GeMg4SeTe4 in I4/mmm, at 4 GPa | DFT-PBEsol (remark: without LO-TO splitting) | highest zone-center phonon frequency 234 cm⁻¹
SrAg2SiSe2S2 in C2, #5 | DFT-r2SCAN | mean Bader charge (Ag) 0.35 e | mean Bader charge (Sr) 1.59 e | mean Bader charge (Si) 2.47 e | mean Bader charge (Se) -1.11 e | mean Bader charge (S) -1.27 e
BaGe2P2 in P4_2mc, #105, at a temperature of 600 K | DFT-r2SCAN | cubic forces at classical thermal displacements percent of harmonic 26 | four phonon percent of heat carrying phonons scattering 15 | tunnelling percent of conductivity 16
indium sulfide (In2S3) in I4_1/amd, #141 | DFT-r2SCAN | bulk over shear modulus 2.56 | longitudinal sound speed 4.39 km/s | transverse sound speed 2.23 km/s | mean sound speed 2.50 km/s | Debye temperature 257 K | minimum lattice thermal conductivity 0.59 W/(m K)
TaV2Ru intermetallic in F-43m, #216, (110) face, 6.5 Å slab | PET-OMat-S (machine-learned potential) | surface energy 2.50 J/m²
amorphous Ge25Sb25Se50 | r2SCAN+rVV10 (remark: a learned potential made the glass) | density 5.08 g/cm³
TiVCo2 intermetallic in P4/mmm, #123 | DFT-r2SCAN | quadrupole coupling size (V) 0.328 MHz | highest NQR line (V) 0.070 MHz | field gradient Vzz (Co) -0.32 ×10²¹ V/m² | field gradient's asymmetry (Co) 0.00 | quadrupole coupling size (Co) 3.23 MHz | highest NQR line (Co) 0.692 MHz
calcium tin oxide (Ca6SnO8) in Fm-3m, #225, antisite Sn on the Ca sublattice, in the growth regime where the defect forms most readily | r2SCAN with HSE06 band edges (remark: further charges may be stable) | formation energy with Fermi level in mid gap 0.16 eV
Ba2Pd7Al12 in P-6 | DFT-r2SCAN | volume 17.9 Å³ per atom
silver molybdenum oxide (Ag2Mo2O7) in P-1, #2, Er on the Ag site, crystallographic site 2i, (x, y, z) = (0.23, 0.73, 0.54) | DD-RSH-CAM (remark: further charges may be stable; 4f levels left out) | transition level above valence band (+2/+1) 2.63 eV | transition level below conduction band (+2/+1) 1.44 eV
NH4Fe(SO4)2·2H2O in P1 | DFT-HSE06 | theoretical least direct gap 3.57 eV
K2Mg2SbP in P4mm, #99, superlattice with a 1 + 1 repeat | DFT-PBEsol | bulk modulus 27 GPa
L12 VRh3 (100) grown on tetragonal MgSiAs2 (001) | r2SCAN+rVV10 (remark: this method failed a lab check: work of separation) | work of separation 3.26 J/m²
C16H15N2O3P in P-1, #2 | r2SCAN+rVV10 | mean electron effective mass 7.20 electron masses
SrMg2Ir in Cmcm | DFT-r2SCAN | quadrupole coupling size (Mg) 8.80 MHz | highest NQR line (Mg) 2.57 MHz
Ba2Zn2Sb2O in P6_3/mmc, #194 | r2SCAN+rVV10 (remark: without LO-TO splitting) | highest zone-center phonon frequency 516 cm⁻¹
Hg2Zn4S3Se3 in P3m1, #156, uniaxially strained by -2% along [0001] | DFT-PBEsol | lowest optical phonon at the zone centre (negative if imaginary) 20.08 cm⁻¹
MoSe2Cl12 in Fdd2 | r2SCAN+U+rVV10 | volume 25.6 Å³ per atom [experiment: volume = 26.17 Å³/atom (diffraction)]
Pb2CuO2Cl2 in I4/mmm, #139 | r2SCAN+U+rVV10 | field gradient Vzz (Pb) -3.85 ×10²¹ V/m² | field gradient's asymmetry (Pb) 0.00 | field gradient Vzz (Cu) -12.5 ×10²¹ V/m² | field gradient's asymmetry (Cu) 0.00 | quadrupole coupling size (Cu) 66.6 MHz | highest NQR line (Cu) 33.3 MHz
Sc5Al2 intermetallic in R-3m, #166 | DFT-r2SCAN | states at the Fermi level 0.85 per eV per atom
W2Re2S5Te3 in P3m1, #156 | r2SCAN+rVV10 (remark: doubtful: it includes the strain energy of another functional's geometry) | formation energy -0.42 eV per atom
CaRh6P4 in P-6m2 | DFT-r2SCAN | mean interband ε2 from 800 to 2500 nm 26
KAsF6 in R-3m, Si on As's site | r2SCAN with HSE06 band edges (remark: further charges may be stable) | unpaired electrons (charge 0) 1 | unpaired electrons (charge -1) 0.00
amorphous Ta59La41 oxide | r2SCAN+rVV10 (remark: a learned potential made the glass; this method failed its lab check; its conductivities tend to be low) | Allen-Feldman thermal conductivity (600 K) 0.787 W/(m K)
C6H14F4HfN2O2 in C2/c | r2SCAN + spin-orbit coupling | valence spin splitting 0.00 meV | valence spin splitting coefficient α 0.00 eV Å | conduction spin splitting 0.00 meV | conduction spin splitting coefficient α 0.00 eV Å
LaY3Cr4O12 in Pm | r2SCAN+U | elastic constant (C11) 324 GPa | elastic constant (C12) 124 GPa | elastic constant (C13) 162 GPa | elastic constant (C22) 351 GPa | elastic constant (C23) 123 GPa | elastic constant (C33) 312 GPa
strontium palladium gallium germanide (Sr2Pd3GaGe4) in P-4m2, #115 | DFT-r2SCAN | density 7.11 g/cm³
Mg2RhIr intermetallic in Fm-3m, #225 | DFT-r2SCAN (remark: metallic, and in good metals electrons carry most of the heat) | bulk over shear modulus 1.99 | longitudinal sound speed 4.97 km/s | transverse sound speed 2.72 km/s | mean sound speed 3.04 km/s | Debye temperature 369 K | minimum lattice thermal conductivity 0.96 W/(m K)
yttrium indium nitride (Y2InN) in Cmcm, #63 | DFT-r2SCAN | magnetisation 0.086 T | spin polarisation at Fermi level -4 %
AgV(SO4)2 in C2/m, #12 | r2SCAN+U | density 3.78 g/cm³
MnPt4 intermetallic in I4/m, #87 | r2SCAN + spin-orbit coupling | orbital moments (spins along c, Pt) 0.008 μB
α-Mg3Sb2 | r2SCAN+rVV10 shifted to the HSE06 gap | refractive index at 589 nm (across c) 4.15 | refractive index at 589 nm (along c) 4.86